Simulation summary

Q: What does r2SCAN+SOC give for electron transport in cubic perovskite HfSrO3?
A: The S at carrier concentration 1e+18 cm⁻³ and T = 900 K is -647 μV K⁻¹, the S at carrier concentration 1e+19 cm⁻³ and T = 900 K is -450 μV K⁻¹, the S at carrier concentration 1e+20 cm⁻³ and T = 900 K is -259 μV K⁻¹ and the S at carrier concentration 1e+21 cm⁻³ and T = 900 K is -112 μV K⁻¹.

Task: estimate the r2SCAN+rVV10 result for SmKTe2 (R-3m).
Answer: square root of the per-axis mean-square displacement (MSD) of K at 0 K 0.064 angstrom, square root of the per-axis mean-square displacement (MSD) of Sm at 0 K 0.039 angstrom and square root of the per-axis mean-square displacement (MSD) of Te at 0 K 0.041 angstrom

Q: What does DFT-r2SCAN give for Zr4Ir7Ga6 (Im-3m)?
A: The minimum iridium–gallium bond distance d_min is 2.52 angstrom and the minimum zirconium–iridium bond distance d_min is 2.89 angstrom.

Task: estimate the vdW-DF2 result for rocksalt VO.
Answer: E_f -1.98 eV atom⁻¹
Experiment gives it a formation enthalpy of -2.17 eV/atom (298 K).

Q: What does r2SCAN+rVV10 give for C26H10F2N4Se2 (P-1)?
A: The volume is 11.1 Å³ per atom.
Measurements on it find a volume of 11.88 Å³/atom (295 K, diffraction).

Q: What does DFT-HSE06 give for KCs3H4 (Pm-3m)?
A: The calculated electronic band gap is 2.55 eV.

Q: What does r2SCAN+rVV10 give for Mg2BaAs2 (I4/mmm)?
A: The C11 is 109 GPa, the C12 is 12.2 GPa, the C13 is 24.8 GPa, the C33 is 76.3 GPa, the C44 is 14.1 GPa and the C66 is 32.9 GPa.

Q: What does DFT-r2SCAN give for Sr3Cu2Fe2O5S2 (I4/mmm)?
A: The band-gap shift per unit pressure is 53.4 meV/GPa, the calculated change in band gap per unit volumetric strain is -5.44 eV, the calculated hydrostatic deformation potential of the lowest direct gap (dE/d ln V) is -5.56 eV, the d ln M/d ln V is 0.12 and the bulk modulus (K) is 102 GPa.

Task: estimate the r2SCAN with HSE06 band edges result for the H_i defect in Th2S5 (Pbcn) (at the chemical potential limit most favorable to the defect).
Answer: defect formation energy of the +1 charge state for EF at the valence band edge 0.22 eV, defect formation energy of the 0 charge state for EF at the valence band edge 2.60 eV and defect formation energy of the -1 charge state for EF at the valence band edge 4.01 eV

Q: What does DFT-r2SCAN give for the Br_O defect (site 3 of 4) in Al2CaO4 (P21/m) (1 of 16 replaced)?
A: The total magnetic moment per cell is 1 Bohr magnetons and the maximum site-projected spin moment is 0.122 Bohr magnetons.

Q: What does DFT-r2SCAN give for InNi4Ca2Si3 (P-4m2)?
A: The small-sphere absorption in water over the 400–700 nm range is 27 μm²/μm³ and the small-sphere absorption in water over the 700–1350 nm range is 5.8 μm²/μm³.

Q: What does DFT-r2SCAN give for Tm3FeSi3 (C2/m)?
A: The C44 is 86.0 GPa, the C55 is 59.3 GPa, the C66 is 80.3 GPa, the C15 is -6.5 GPa, the C25 is 0.1 GPa and the C35 is 2.6 GPa.

Task: estimate the DFT-r2SCAN result for Hf5C4O (C2/m).
Answer: modulus of rigidity (G) 184 GPa, Young's modulus of elasticity 440 GPa, Poisson ratio (ν) 0.19, theoretical density 12.8 g/cm³, bulk modulus (K) 240 GPa and elastic anisotropy index Aᵁ 0.02

Task: estimate the DFT-r2SCAN result for Ni4Y2As3P (P-4m2).
Answer: real dielectric function ε1(633 nm) 2.2 and imaginary permittivity ε″ at 633 nm 17

Task: estimate the DFT-r2SCAN result for Ba8AuGa2 (C2/m).
Answer: modulus of rigidity (G) 8.0 GPa, Young's modulus of elasticity 20.5 GPa, Poisson ratio (ν) 0.27, theoretical density 4.98 g/cm³, bulk modulus (K) 14.5 GPa and elastic anisotropy index Aᵁ 0.88

Q: What does DFT-PBEsol give for Ni3Ti2Si4 (Cmce)?
A: The frequency of the lowest Γ-point optical mode (negative values denote imaginary frequencies) is 78.86 1/cm.